Within DFT-r2SCAN, orthorhombic Sr<sub>2</sub>Ga<sub>2</sub>S<sub>5</sub> in Pbca is found to have a molar heat capacity at constant volume at 50 K of 60.3 J/(mol K), a molar heat capacity at constant volume at 100 K of 126.9 J/(mol K), a molar heat capacity at constant volume at 200 K of 186.3 J/(mol K), a molar heat capacity at constant volume at 298 K of 205.2 J/(mol K), a molar heat capacity at constant volume at 600 K of 219.6 J/(mol K) and a molar heat capacity at constant volume at 1000 K of 222.3 J/(mol K).
monoclinic C<sub>6</sub>H<sub>12</sub>N<sub>2</sub>S<sub>2</sub> in P2<sub>1</sub>/c was studied in r2SCAN+rVV10, where its molar heat capacity at constant volume at 50 K equals 42 J/(mol K), its molar heat capacity at constant volume at 100 K equals 77 J/(mol K), its molar heat capacity at constant volume at 200 K equals 125 J/(mol K), its molar heat capacity at constant volume at 298 K equals 178 J/(mol K), its molar heat capacity at constant volume at 600 K equals 317 J/(mol K) and its molar heat capacity at constant volume at 1000 K equals 411 J/(mol K).
monoclinic Ca<sub>2</sub>Pt<sub>2</sub>Ga in C2/c was studied in DFT-r2SCAN, where its molar heat capacity at constant volume at 50 K equals 47.0 J/(mol K), its molar heat capacity at constant volume at 100 K equals 90.0 J/(mol K), its molar heat capacity at constant volume at 200 K equals 114.0 J/(mol K), its molar heat capacity at constant volume at 298 K equals 119.5 J/(mol K), its molar heat capacity at constant volume at 600 K equals 123.5 J/(mol K) and its molar heat capacity at constant volume at 1000 K equals 124.5 J/(mol K).
Within DFT-r2SCAN, tetragonal Nb<sub>3</sub>Au<sub>2</sub> in I4/mmm is found to have a molar heat capacity at constant volume at 50 K of 43.5 J/(mol K), a molar heat capacity at constant volume at 100 K of 88.0 J/(mol K), a molar heat capacity at constant volume at 200 K of 113.5 J/(mol K), a molar heat capacity at constant volume at 298 K of 119.5 J/(mol K), a molar heat capacity at constant volume at 600 K of 123.5 J/(mol K) and a molar heat capacity at constant volume at 1000 K of 124.0 J/(mol K).
SbSe2 in C2/m was studied in r2SCAN+rVV10, where its molar heat capacity at constant volume at 50 K equals 34.2 J/(mol K), its molar heat capacity at constant volume at 100 K equals 57.0 J/(mol K), its molar heat capacity at constant volume at 200 K equals 69.3 J/(mol K), its molar heat capacity at constant volume at 298 K equals 72.3 J/(mol K), its molar heat capacity at constant volume at 600 K equals 74.1 J/(mol K) and its molar heat capacity at constant volume at 1000 K equals 74.7 J/(mol K).
Within DFT-r2SCAN, γ-K<sub>2</sub>CO<sub>3</sub> is found to have a molar heat capacity at constant volume at 50 K of 35.4 J/(mol K), a molar heat capacity at constant volume at 100 K of 72.0 J/(mol K), a molar heat capacity at constant volume at 200 K of 94.8 J/(mol K), a molar heat capacity at constant volume at 298 K of 107.4 J/(mol K), a molar heat capacity at constant volume at 600 K of 129.6 J/(mol K) and a molar heat capacity at constant volume at 1000 K of 140.4 J/(mol K). In experiments on it, the heat capacity is 114.4 J/(mol K) (298.15 K, evaluated compilation).
rhombohedral Mg<sub>2</sub>Co<sub>3</sub>CrS<sub>8</sub> in R-3m was studied in DFT-r2SCAN, where its molar heat capacity at constant volume at 50 K equals 34 J/(mol K), its molar heat capacity at constant volume at 100 K equals 127 J/(mol K), its molar heat capacity at constant volume at 200 K equals 253 J/(mol K), its molar heat capacity at constant volume at 298 K equals 300 J/(mol K), its molar heat capacity at constant volume at 600 K equals 336 J/(mol K) and its molar heat capacity at constant volume at 1000 K equals 344 J/(mol K).
Within r2SCAN+rVV10, spinel CaY<sub>2</sub>S<sub>4</sub> is found to have a molar heat capacity at constant volume at 50 K of 38.5 J/(mol K), a molar heat capacity at constant volume at 100 K of 95.2 J/(mol K), a molar heat capacity at constant volume at 200 K of 145.6 J/(mol K), a molar heat capacity at constant volume at 298 K of 160.3 J/(mol K), a molar heat capacity at constant volume at 600 K of 170.8 J/(mol K) and a molar heat capacity at constant volume at 1000 K of 172.9 J/(mol K).